Calculated properties

| Formula | Symmetry | System | Functional | Remark | Result | expt. |
|---|---|---|---|---|---|---|
| In4S3 | Pnnm, no. 58 | - | r2SCAN | - | heavier-carrier mean m* 0.40 mₑ | - |
| YAlSi | P-6m2, no. 187 | - | phonons alone in r2SCAN, at 300 K | - | mean free path of conduction electrons at 300 K with the r2SCAN meta-GGA 27.0 nm | - |
| w-BN | - | ε_biax = -0.8% in the (11-20) plane | HSE06@PBE | - | theoretical bandgap energy 6.5 eV | unstrained BN (hexagonal, P63/mmc): band gap = 5.8 eV (direct) |
| CaMg2Sb2 | P-3m1, no. 164 | ε_biax = +0.5% in the (0001) plane | PBEsol | - | unit-cell parameter a 4.667 Å; lattice constant c 7.435 Å; crystallographic density Dx 3.934 g/cm3; mean NN distance 2.930 Å; minimum first-shell distance around Mg 2.853 Å; maximum distance from Mg to its first-shell neighbors 2.910 Å | unstrained CaMg2Sb2 (Al2CaSi2 type, P-3m1): a = 4.66, c = 7.58 Å (X-ray diffraction), density = 3.95 g/cm³ (direct density measurement) |
| IrAg | P-6m2 | on the lattice of IrCu | PBEsol | doubtful | basal-plane resistivity due to electron-phonon scattering at 300 K 12.49 micro-ohm cm; λep 0.367 | - |
| CsCl-type LuAu | - | compare: structure | PBE | - | PBE-optimized volume 22.08 Å^3/atom; energy of formation calculated with the PBE functional -0.862 eV per atom | volume = 21.35 Å³/atom (diffraction) |
| LiF | R3m, no. 160 | - | r2SCAN | without LO-TO splitting | highest-frequency Γ mode without LO–TO splitting 643 cm^-1 | LiF (Fm-3m): highest zone-centre phonon = 305.2 cm⁻¹ |
| Pd2ZrAl | R-3m, no. 166 | - | r2SCAN | - | net magnetization 0.0 μB/atom | - |
| Ag2UCl6 | P321, no. 150 | - | r2SCAN+rVV10 | - | crystallographic density Dx 5.62 g/cm3; E_coh 3.71 eV per atom | - |
| CrCu2 | Fd-3m | - | PBE | - | net magnetization 0.0 μB/atom | - |
| CsRbLi2O2 | Immm, no. 71 | - | HSE06 | - | theoretical lowest direct bandgap 2.51 eV | - |
| HoPd2Ge | Pnma, no. 62 | - | PBE | - | heat of formation -0.9 eV per atom | - |
| Sn2NbS2 | R3m, no. 160 | wavelength: 633, thickness: 10 | r2SCAN, from the optical spectrum | - | plasma frequency ωp of the free electrons 5.70 eV | - |
| Sc2AlIn3N6 | P1 | at 2.5 GPa | PBEsol | - | theoretical bandgap energy 1.8 eV | - |
| BaMnO2 | I-42d, no. 122 | - | r2SCAN+U | - | volume 17 Å^3/atom | - |
| GdAu3 | Fm-3m, no. 225 | - | PBE | - | largest atomic magnetic moment 6.93 Bohr magnetons; net magnetization 0.98 T; absolute spin polarisation at the Fermi level 1 %; min(E_non-FM) − EFM 1 meV per magnetic atom | - |